Task: estimate the r2SCAN+rVV10 result for Sr2InUS6 in R3, #146.
Answer: ΔH_f -1.71 eV per atom

Task: estimate the r2SCAN+rVV10 result for Rb3ErBi2S6 in C2/m, #12.
Answer: ΔH_f -1.35 eV per atom

Task: estimate the HSE06+D3 result for BaTe3O8 in P42/m.
Answer: ΔH_f -1.47 eV per atom

Q: What does r2SCAN+rVV10 give for Li6BP(PO4)2 in Pm, #6?
A: The ΔH_f is -2.30 eV per atom.

Q: What does TM give for TiAlNb2O8 in C222?
A: The ΔH_f is -2.83 eV per atom.

Task: estimate the r2SCAN result for BaTaAg in P-4m2.
Answer: ΔH_f -0.12 eV per atom

Q: What does r2SCAN give for K2ScAlO4 in I-4, #82?
A: The ΔH_f is -2.85 eV per atom.

Q: What does r2SCAN give for TmCoGe in Pnma?
A: The ΔH_f is -0.68 eV per atom.

Task: estimate the r2SCAN result for SrCa2LaIn4 in R-3m, #166.
Answer: ΔH_f -0.58 eV per atom

Q: What does r2SCAN+rVV10 give for Y5Zr2N6F2 in R-3m, #166?
A: The ΔH_f is -2.42 eV per atom.

Q: What does r2SCAN give for bismuth trioxide in I2_13, #199?
A: The ΔH_f is -1.19 eV per atom.
As measured, Bi2O3 (P21/c) has a formation enthalpy of -577 kJ/mol (298 K).

Task: estimate the r2SCAN+U result for K2Fe2NpO6 in Cm, #8.
Answer: ΔH_f -2.15 eV per atom

Task: estimate the r2SCAN result for BaHg2Bi in Pnma.
Answer: ΔH_f -0.49 eV per atom

Q: What does r2SCAN+rVV10 give for Al35Si2Sb35 in P31m, #157?
A: The ΔH_f is -0.20 eV per atom.

Q: What does r2SCAN give for palladium(II) metaarsenate in P-31m, #162?
A: The ΔH_f is -1.09 eV per atom.

Q: What does r2SCAN give for Sn4AsP3 in Pm-3m, #221?
A: The ΔH_f is 0.00 eV per atom.

Q: What does r2SCAN give for Nb6RhPd in I4/mmm?
A: The ΔH_f is -0.17 eV per atom.

Q: What does SCAN give for Ba2InSbSe5 in Cmc2_1, #36?
A: The ΔH_f is -1.35 eV per atom.

Task: estimate the r2SCAN result for Sr18NiTi8O36 in Fmmm, #69.
Answer: ΔH_f -3.22 eV per atom

Task: estimate the optB86b-vdW result for lithium strontium aluminum fluoride (LiSAF).
Answer: ΔH_f -3.73 eV per atom

Q: What does PBEsol give for InMgF3 in Pm-3m?
A: The ΔH_f is -2.73 eV per atom.

Task: estimate the r2SCAN result for MnCu6Au5 in Immm, #71.
Answer: ΔH_f -0.08 eV per atom

Task: estimate the r2SCAN+rVV10 result for MoMnNi2 in I4/mmm, #139 (remark: doubtful).
Answer: ΔH_f -0.03 eV per atom

Task: estimate the PBEsol result for caesium nitrite in Cm, #8.
Answer: ΔH_f -1.03 eV per atom
Measurements on CsNO2 (cubic, Pm-3m) find a formation enthalpy of -369.4 kJ/mol, or -0.9571 eV/atom (298 K).

Q: What does r2SCAN give for Pd2AgBi in P4/mmm, #123?
A: The ΔH_f is -0.14 eV per atom.

Q: What does RPA@r2SCAN give for IrGe in P6_3mc, #186?
A: The ΔH_f is 0.35 eV per atom.
When IrGe (Pnma) is measured, the formation enthalpy is -66.2 kJ/mol (by direct synthesis calorimetry).

Task: estimate the optB88-vdW result for Ba2ZrTiN4 in I-4, #82.
Answer: ΔH_f -1.49 eV per atom

Q: What does r2SCAN+rVV10 give for PdIn2 in Fm-3m, #225?
A: The ΔH_f is -0.47 eV per atom.

Q: What does r2SCAN give for Mo3Ru in Pm-3n, #223?
A: The ΔH_f is 0.06 eV per atom.

Q: What does r2SCAN give for Mg2Fe3Ge4 in Fmmm, #69?
A: The ΔH_f is 0.00 eV per atom.

Q: What does MACE-MPA-0 (machine-learned potential) give for La4Ir3Ge in Pmm2, #25?
A: The ΔH_f is -0.75 eV per atom.

Task: estimate the r2SCAN result for Ti2NbAl5 in I4/mmm, #139.
Answer: ΔH_f -0.44 eV per atom